We ran Boltzmann equation in PET-MAD, on a structure that the potential relaxed and DFT didn't on MgCrO4 (magnesium chromate) (space group No. 63) (temperature: 300) and found that its share of the lattice thermal conductivity that is tunnelling between modes at 300 K by the Boltzmann equation in a learned potential is 4 %, its share of the heat-carrying phonons' scattering that is by four-phonon collisions at 300 K by the Boltzmann equation in a learned potential is 9 % and its free path beyond which half of the heat is carried at 300 K by the Boltzmann equation in a learned potential is 20.4 nm.

When LiGdSe2 (space group No. 166) is calculated with DFT-HSE06, the largest spin moment on one atom is 7.003 μB.

We ran DFT-PBEsol on KPb4S5 (space group No. 87) and found that its density is 6.68 g/cm³ and its states at Fermi level is 0.44 per eV per atom.

We ran DFT-PBE on Bi2Te3 (space group R-3m) and found that its density is 7.20 g/cm³, its energy above competing phases is -61 meV/atom and its cohesive energy is 2.70 eV/atom. Measurements on it find a density of 7.7 g/cm³ (tetradymite) and a cohesive energy of 2.34 eV per atom (heats of formation).

We ran DFT-r2SCAN on tetragonal palladium oxide (space group No. 131) and found that its volume is 12.5 Å³ per atom. In the lab, it shows a volume of 12.23 Å³/atom (diffraction).

When Rb4ClF3 (space group No. 221) is calculated with DFT-PBEsol, the theoretical band gap is 5.14 eV.

We ran r²SCAN+U on CdNiF5 (space group P-1) and found that its theoretical band gap is 1.35 eV.

We ran MACE-MPA-0 (machine-learned potential) on LiAgGe (space group P63/mmc) and found that its lowest optical phonon at the zone centre (negative if imaginary) is 35.08 cm⁻¹.

We ran DFT-PBEsol on B1 cesium iodide and found that its shear modulus (Hill average) is 4.45 GPa, its Young's modulus (Hill average) is 11.63 GPa, its elastic constant C11 is 24.94 GPa, its elastic constant C12 is 2.59 GPa and its elastic constant C44 is 2.13 GPa. In the lab, CsI (cubic, Pm-3m) shows a shear modulus of 7.1 GPa (293 K, polycrystalline average calculated from single-crystal elastic data) and a Young's modulus of 18 GPa (293 K, polycrystal average from single-crystal data).

When Rb3Au6Hg (space group No. 65) is calculated with DFT-r2SCAN, the density is 9.65 g/cm³, the energy above competing phases is 27 meV/atom, the cohesive energy is 2.60 eV/atom and the states at Fermi level is 0.25 per eV per atom.

When KNiAu3(CN)6 (space group No. 149) is calculated with DFT-r2SCAN, the density is 4.55 g/cm³, the energy above competing phases is 228 meV/atom and the cohesive energy is 5.17 eV/atom.

We ran PW91 on tetragonal zirconia and found that its theoretical smallest direct gap is 4.101 eV. Measurements on ZrO2 (tetragonal, P42/nmc) find a smallest direct gap of 5.87 eV (film, nanostructure, 5 nm layers in Al2O3 nanolaminate, Al2O3 absorption subtracted, optical transmission and reflection).